Crystal & Space group & System & Method & Eg (DMFT, paramagnetic) [eV] & DMFT mass enhancement & Sommerfeld coefficient γ per formula unit from DMFT [mJ/(mol K²)] & max. long-lived local moment mz (DMFT, PM phase) [Bohr magnetons] & Largest DMFT instantaneous local moment m_inst along the spin quantisation axis [Bohr magnetons] & measured \\
\hline
LaNiO3 & R-3c & double counting: following, kelvin: 600 & PBEsol+DMFT at 600 K, paramagnetic & 0.0 & 2.9 & 11.8 & 0.6 & 1.38 & LaNiO3 (R-3c): band gap = 0 eV (a metal, no gap), Sommerfeld coefficient = 11.7 mJ/(mol K²) (on a single crystal) \\
monostrontium ruthenate & Imma, #74 & double counting: following, kelvin: 600 & PBEsol+DMFT at 600 K with no U on the anions, paramagnetic & 0.0 & 1.5 & 21.1 & 0.6 & 1.61 & SrRuO3 (Pnma): band gap = 0 eV (a metal, no gap), Sommerfeld coefficient = 33 mJ/(mol K²) \\